Calculated properties

- titanium niobium carbide (TiNbC2) (space group P-6m2, no. 187): PBEsol lowest zone-center optical phonon frequency (negative if imaginary) 285.3 cm^-1, directionally averaged linear coefficient of thermal expansion (CTE) at 300 K 3.637 ppm/°C, linear thermal expansivity normal to the c-axis at 300 K 2.804 ppm/°C, c-axis coefficient of thermal expansion (CTE) at 300 K 5.304 ppm/°C, Grüneisen γ(300 K) 1.045, isobaric heat capacity Cp at T = 300 K 71.64 J/(mol K)
- intermetallic IrRh4, (110) slab, t_film ≈ 8 Å, surface ∥ parent {210}_cubic, outermost Rh → Pt: PBEsol+DMFT electronic specific heat coefficient 16.890 mJ/(mol K²)
- ruthenium diboride (RuB2) (space group R-3m, no. 166), spin-orbit: if heavy: r2SCAN with the coupling to phonons Sommerfeld coefficient γ (r2SCAN, SOC-corrected where applicable) 7.36 mJ/(mol K²); vs experimental value: RuB2 (Pmmn): Sommerfeld coefficient 1.65 mJ/(mol K²) (from 0.085 to 3 K, from the heat capacity, on a polycrystal)
- AgAl5O8 (space group F-43m): r2SCAN+rVV10, harmonic, at constant volume harmonic phonon specific heat Cph at 298 K using the r2SCAN functional 237 J/(mol K)
- yttrium nickel indium germanide (Y2Ni4InGe3) (space group P-4m2, no. 115): r²SCAN E_hull 24 meV per atom, E_coh 4.72 eV/atom, D(EF) 0.53 per eV per atom, unrenormalised electronic heat capacity coefficient 12.6 mJ/(mol K²), ρ 7.49 g/cm³
- zirconium niobium nickel germanide (ZrNbNi2Ge4) (space group P4mm, no. 99): PBEsol+DMFT electronic specific heat coefficient 21.344 mJ/(mol K²)
- Ti2Cu3Ru (space group Cmmm): PBEsol+DMFT electronic specific heat coefficient 15.798 mJ/(mol K²)
- intermetallic Mn3Co4Al (space group I4/mmm, no. 139): r²SCAN CV,m at 50 K 16.8 J/(mol K), CV,m at 100 K 82.4 J/(mol K), CV,m at 200 K 154.4 J/(mol K), CV,m at 298 K 176.8 J/(mol K), CV,m at 600 K 193.6 J/(mol K), CV,m at 1000 K 197.6 J/(mol K)